Calculated properties

Crystal, Symmetry, Case, Theory, Remark, E_f [eV atom⁻¹], measured
Be3SiAs2Te2, Pmma, -, r2SCAN+rVV10, -, -0.33, -
ScFeZn7O10, Pm, -, r2SCAN+U, -, -1.99, -
Ga4CaBaO8, P-31m, -, DFT (r2SCAN), -, -2.46, -
Si2N2O, Cc, -, r2SCAN+D3(BJ)-ATM, -, -1.79, "Si2N2O (Cmc21): formation enthalpy = -888 kJ/mol (powder, 298.15 K, Knudsen-cell mass spectrometry)"
Zn2Cd2MgSe5, I-4m2, -, hybrid DFT (HSE06), -, -0.93, -
K2ZnCl4, I4/mmm, -, BEEF-vdW, -, -1.72, -
Pt5CeSb, P-1, -, DFT (r2SCAN), -, -0.77, -
Ta3InN6, Amm2, spin-restricted, DFT (r2SCAN), -, -0.99, -
Bi16Ni7VO48, C2/m, -, r2SCAN+U, -, -1.13, -
MnGdSi, P4/nmm, -, DFT (r2SCAN), -, -0.65, -
InHg2CuSe4, Cm, -, r2SCAN+rVV10, -, -0.36, -
IrLiTl2Cl6, I4/m, -, optB88-vdW, doubtful: it includes the strain energy of another functional's geometry, -1.19, -